DFT results

- Ca2SnF8 (space group C2/m): HSE06 computed smallest direct gap 7.080 eV
- GaN, +4.5% shear strain between [0001] and [1-100]: HSE06 computed smallest direct gap 3.067 eV [experiment: unstrained GaN (2H, P63mc): band gap = 3.4 eV]
- GaAl6BN8 (space group F-43m), at 1.5 GPa: HSE06 computed smallest direct gap 4.500 eV
- KZnInCl6 (space group No. 149): GW (G0W0 from r2SCAN) computed smallest direct gap 6.518 eV
- PbCd2SeTe2 (space group P3m1): PBE0 computed smallest direct gap 2.192 eV
- Hf2SnSSe5 (space group No. 156): LDA computed smallest direct gap 0.932 eV
- BaSr3O4 (space group Pm-3m), -2% biaxial strain in the (001) plane: r2SCAN computed smallest direct gap 2.716 eV
- GaAl2N3 (space group Imm2), at 6 GPa: HSE06 computed smallest direct gap 4.662 eV [experiment: GaAl2N3 (alloy, P63mc): band gap = 4.87 eV (film, optical transmittance and reflectance)]